At the MACE-MPA-0 (machine-learned potential) level, LiRuIn2 (Fm-3m) shows a min. optical phonon freq. at Γ (imag. as negative) of 125.4 cm⁻¹.

At the r²SCAN+U+rVV10 level, HgMn5Cl12 (No. 12) shows a volume per atom of 23 Å3/atom.

According to DFT-r2SCAN, Am3SbO3 (C2/m) has a plasma energy ħω_p of 2.04 eV, a root-mean-square Fermi velocity of 2.24 ×10⁵ m/s, a λ × ρ0 of 45.0 ×10⁻¹⁶ Ω m², a minimum plasma frequency of 0.72 eV, a largest principal value of ωp of 3.38 eV and a resistivity–mean free path product along the best axis of 22.2 ×10⁻¹⁶ Ω m².

According to AK13, Ag2In2Se3Te (No. 5) has a hole eff. mass (directional harmonic avg.) of 0.385 mₑ.

According to OFR2, HfNbMo2N4 (No. 164) (P-3m1-ordered, unlike-pair fraction 33%) has a DOS near EF (about ±0.4 eV) of 0.491 states/eV per atom.

According to DFT-r2SCAN, HfCo4Sn6 (No. 121) has a Hf 5d partial density of states at the Fermi level per eV per Hf atom of 0.70, a Co 3d partial density of states at the Fermi level per eV per Co atom of 0.75, a Sn 5s partial density of states at the Fermi level per eV per Sn atom of 0.025 and a Sn 5p partial density of states at the Fermi level per eV per Sn atom of 0.19.

According to DFT-r2SCAN, Mo3P2 (No. 62) has a Mo–P nearest-neighbor distance of 2.37 Å.

According to r²SCAN+rVV10, ZnIn2Se2S2 (No. 1) (temp. 600 K) has a lattice thermal conductivity (κl) along [100] of 2.4 W/(m K), a b-axis lattice thermal conductivity of 2.7 W/(m K) and a lattice part of the thermal conductivity along c of 3.0 W/(m K).

At the r²SCAN+rVV10 level, Al2O3/Na2O-doped SiO2 glass (8.7 mol% Al2O3 and 6.9 mol% Na2O) (remark: a learned potential made the glass; the cells have voids) shows a density of 2.24 g/cm^3.

According to r²SCAN+U, the (100) surface of Ba2CoSi2O7 (P-421m) (ending in O over Ba, from the bulk band edges) has an E_vac − E_VBM of 5.5 eV.

According to DFT-HSE06, diffusion of interstitial P in hexagonal La2O3 (No. 164) (5+ charge state) (remark: The lowest form's or the saddle's largest moves, in the smaller cell and then in HSE06, add up to over 0.8 Å, so HSE06's value is less sure) has a ΔEm for migration in the (0 0 1) plane of 2.56 eV.

At the DFT-r2SCAN level, the neutral V(Nb) defect in TiNb3S6 (No. 182) (lattice site 2a (0 0 0), μ_Nb at the Nb-rich limit) shows a formation energy of the unrelaxed defect of 4.95 eV.

At the AMSET (on r²SCAN's bands) level, SiS2 (Pna21) (wavelength: 248, thickness: 2000, diameter: 50, bias: 3, gap: HSE06, bands: semilocal) shows a μn (photodiode) of 22.5 cm²/(V s) and a μh (photodiode) of 13.7 cm²/(V s).

According to GW (G0W0 from r²SCAN), PbSb2O6-type SrSb2O6 (No. 162) has a calculated minimum direct band gap of 5.94 eV, a QP weight at the VBM of 0.78, a quasiparticle renormalization factor Z at the CBM of 0.84, a calculated band-gap energy (incl. SOC) of 5.68 eV and a calculated smallest same-k valence-to-conduction gap with SOC of 5.95 eV. When it is measured, the band gap is 5.0 eV (powder, optical).

According to DFT-r2SCAN, Rb4Au7Sn2 (No. 166) has a rubidium 4p occupation number per atom of 6.0, a centre of gravity of the occupied Rb 4p states with respect to the Fermi energy of -12.80 eV, a gold 5d occupation number per atom of 9.8, a centre of gravity of the occupied Au 5d states with respect to the Fermi energy of -4.46 eV, a tin 5s occupation number per atom of 1.5 and a centre of gravity of the occupied Sn 5s states with respect to the Fermi energy of -7.85 eV.

At the DFT-r2SCAN level, Ti3MoZn (No. 63) shows an ε″ (interband, 0.5 eV) of 97, an ε″ (interband, 0.75 eV) of 59, an ε″ (interband, 1 eV) of 49, an ε″ (interband, 1.25 eV) of 43, an ε″ (interband, 1.5 eV) of 41 and an ε″ (interband, 2 eV) of 28.

At the DFT-r2SCAN level, a Bi6RuO12(01-1) slab (No. 2) (Bi termination above O and O) shows a perpendicular relaxation of the outermost bismuth atoms away from the slab's central plane of -0.16 Å.

At the SCAN level, In5GaP4Sb2 (No. 6) shows a calculated band gap of 0.0 eV.

At the r²SCAN shifted to the HSE06 gap level, Cs3Ag(PO4)2 (No. 12) shows a calculated absorption onset energy minus bandgap of 0.06 eV, a direct-transition absorption onset at α = 10 × 10⁴ cm⁻¹ of 1.95 eV, a direct-transition absorption coefficient α(589 nm) of 13 per μm and a theoretical maximum power conversion efficiency of a 0.5 μm thick solar cell from direct absorption of 22.3 %.

At the r²SCAN+rVV10 level, C9H8INO2S (P-1) shows an EFG Vzz (N) of -7.76 ×10²¹ V/m², an asymmetry parameter η of the N EFG tensor of 0.25, an unsigned quadrupole coupling constant (QCC) of N of 3.83 MHz, a highest nuclear quadrupole resonance frequency of nitrogen of 3.11 MHz, an EFG Vzz (S) of 16.7 ×10²¹ V/m² and an asymmetry parameter η of the S EFG tensor of 0.44.

According to PET-OMat-S (machine-learned potential), HfFeNiSi2 (No. 119) (-2.4% uniaxial strain parallel to [001]) (remark: without LO-TO splitting) has a highest optical phonon frequency at Γ of 543 cm⁻¹.

At the DFT-r2SCAN level, Ba3Fe2O5Te (P4/mmm) shows an EFG Vzz (Fe) of 3.75 ×10²¹ V/m², an asymmetry parameter η of the Fe EFG tensor of 0.00, an EFG Vzz (Te) of 19.7 ×10²¹ V/m² and an asymmetry parameter η of the Te EFG tensor of 0.00.

According to spin-polarised G0W0 from r²SCAN (with r²SCAN+U's spin-orbit coupling added), Li2CuO2 (No. 71) (start: r²SCAN) has a G0W0 quasiparticle band gap including spin-orbit coupling (r2SCAN starting point) of 3.13 eV, an energy separation between spin-up and spin-down conduction band minima from single-shot GW on r2SCAN with SOC of 0.00 eV and a position of the lowest empty d state relative to the CBM from r²SCAN-based G₀W₀ with spin-orbit coupling of 0.00 eV.

According to DFT-r2SCAN, Mg2ZnGa8 (P4/mmm) has an ε1 at 633 nm of -41 and an ε2 at 633 nm of 28.

According to r²SCAN + SOC, free holes in LiC5H3O2N4·2H2O (No. 1) (remark: The holes are so heavy that they may hop rather than move in bands, which the calculation assumes) has a maximum power factor divided by relaxation time at room temperature of 6.3 ×10¹⁰ W/(m K² s), a maximum power factor divided by relaxation time at 600 K of 5.2 ×10¹⁰ W/(m K² s) and a maximum power factor divided by relaxation time at 900 K of 3.9 ×10¹⁰ W/(m K² s).

According to r²SCAN and HSE06, YCuF6 (No. 148) has an electronic part of the relative permittivity (εel) of 2.58, an ε_ion of 4.35, a refractive index (RI) of 1.61, a linear birefringence of 0.035, a below-bandgap Fresnel reflectance of 0.054 and an electronic contribution to the polarizability of 9.07 Å³ per formula unit.

According to DFT-r2SCAN, FeAl4 (No. 15) has an avg. Bader vol. (Fe) of 40.5 Å³ and an avg. Bader vol. (Al) of 11.1 Å³.

According to WC, Rb4MoS4 (No. 215) (remark: doubtful: the gap is so narrow that the bands may be inverted) has a hole eff. mass (directional harmonic avg.) of 2.110 mₑ.

At the DFT-r2SCAN level, Nb6NiCu (No. 139) shows a magnetic moment of 0.0 μB/atom.

At the r²SCAN+rVV10 and r²SCAN level, Sn3O4 (No. 14) shows a Fröhlich coupling constant α for electrons of 1.07, a polaron binding energy for electrons of 67 meV, an e⁻ polaron eff. mass of 0.68 mₑ and an average energy of the polar longitudinal-optic modes of 62 meV.

At the DFT-HSE06 level, ReSeS (No. 2) shows a calculated minimum direct band gap of 1.64 eV. In the lab, ReSeS (alloy, P-1) shows an optical gap of 1.39 eV (exciton peak in optical absorption).

At the DFT-r2SCAN level, Y4PuSe5 (Immm) shows an Y–Se nearest-neighbor distance of 2.86 Å and a Pu–Se nearest-neighbor distance of 2.90 Å.